DFT results

Within rigid-ion Morse (force field), magnesium zinc oxide (Mg4ZnO5) [I4/m] (ε_biax = +1% in the (100) plane) is found to have a strain energy of 1.898 meV/atom and an average in-plane normal stress (+ tensile, − compressive) of 3.152 GPa.

Within r2SCAN meta-GGA, GdYb(PO4)2 [I-4m2] is found to have a gadolinium electric field gradient (V_zz) of -5.08 ×10²¹ V/m², an EFG asymmetry (Gd) of 0.00, a Gd NQCC (absolute value) of 156 MHz and a highest ν_NQR(Gd) of 77.9 MHz.

potassium tungsten nitride (KW2N4) [Pmm2] was studied in r2SCAN meta-GGA, where its crystal density equals 7.37 g/cm3, its energy above the convex hull of competing phases equals 280 meV/atom, its energy of cohesion equals 5.42 eV atom⁻¹ and its total DOS at the Fermi energy equals 0.17 per eV per atom.

Within HSE06 with spin–orbit coupling, n-type conduction in strontium aluminum tungsten oxide (Sr3Al2WO9) [P-3m1] is found to have a maximum PF/τ at 300 K of 19 ×10¹⁰ W/(m K² s), a maximum PF/τ at 600 K of 37 ×10¹⁰ W/(m K² s) and a maximum PF/τ at 900 K of 45 ×10¹⁰ W/(m K² s).

the P-3m1 La2O3(0001)/Fd-3m Ge(111) interface was studied in r2SCAN+rVV10 with HSE06 band edges, where its valence band offset (La2O3 relative to Ge) equals -4.03 eV and its conduction band offset (La2O3 relative to Ge) equals 0.573 eV.

Within r2SCAN meta-GGA, scandium titanium nitride (ScTi2N3) [Immm] is found to have a ħω_p of 6.1 eV, a root-mean-square Fermi velocity of 0.65 ×10⁶ m/s, a N(E_F) for both spins of 0.34 per eV per atom, a λ_e-ph of 0.55, an electron–phonon transport coupling constant λ_tr of 0.73 and a phonon energy at 50% of the integrated transport EPC strength λ_tr of 32 meV.

A neutral Se vacancy (site 1 of 3) in Sb2SSeTe [P1] (30-atom cell, from the pure elements) was studied in r2SCAN+D3(BJ), where its formation energy equals 1.12 eV.

Within r2SCAN+rVV10, Fm-3m Ag(111) on Fm-3m K2O(111) is found to have a minimum interfacial distance of 3.21 angstrom and an interfacial dipole shift of 2.37 eV.

Sc4Ti3O12 [P1] was studied in r2SCAN meta-GGA (remark: signs depend on the cell's orientation), where its e21 coefficient equals 0.89 C m⁻², its e22 coefficient equals 0.82 C m⁻², its e23 coefficient equals 0.06 C m⁻², its e24 coefficient equals -0.04 C m⁻², its e25 coefficient equals -0.40 C m⁻² and its e26 coefficient equals -0.97 C m⁻².

Experimentally, Mn5O8 (C2/m) has an ordered moment of 3.8 μB (for Mn, give or take 0.2, the largest of three sites, at 9 K, by neutron diffraction, on a powder). Within HSE06 hybrid DFT, Mn5O8 [C2/m] is found to have a magnitude of the largest Mn magnetic moment within atomic spheres of 4.23 μB.

N-type conduction in sodium thulium sulfide (NaTmS2) [R-3m] was studied in HSE06 hybrid DFT, where its absolute Seebeck coefficient S(T = 600 K) at doping level N = 1e+18 cm⁻³ equals -621 uV/K, its absolute Seebeck coefficient S(T = 600 K) at doping level N = 1e+19 cm⁻³ equals -423 uV/K, its absolute Seebeck coefficient S(T = 600 K) at doping level N = 1e+20 cm⁻³ equals -231 uV/K and its absolute Seebeck coefficient S(T = 600 K) at doping level N = 1e+21 cm⁻³ equals -80 uV/K.

When FeTe (P4/nmm) is measured, the ordered moment is 2 μB (for Fe, approximate value, slight excess Fe, neutron diffraction). iron telluride [I-4m2] was studied in r2SCAN+rVV10 (remark: the magnetic order is undecided), where its largest local moment equals 3.24 μB and its spontaneous magnetization equals 0.00 T.

Within r2SCAN+U, Ni3Mn(PO4)4 [Pm] is found to have a spontaneous magnetization of 0.32 T and a DOS spin polarization at E_F of 100 %.

Measurements on N2 (Pa-3) find an optical gap of 8.5 eV (film, 6 K, VUV absorption). Within TASK, nitrogen [C2/c] (under uniaxial strain of -1% in the [001] direction) is found to have a calculated minimum direct band gap of 8.685 eV.

Within r2SCAN meta-GGA, calcium protactinium plutonium phosphide (Ca3Pa2PuP6) [C2/m] is found to have a magnetic moment of 0.47 μB/atom.

Within r2SCAN meta-GGA, silver manganese scandium sulfide (Ag3MnSc3S8) [R-3m] is found to have a heat of formation of -1.24 eV atom⁻¹.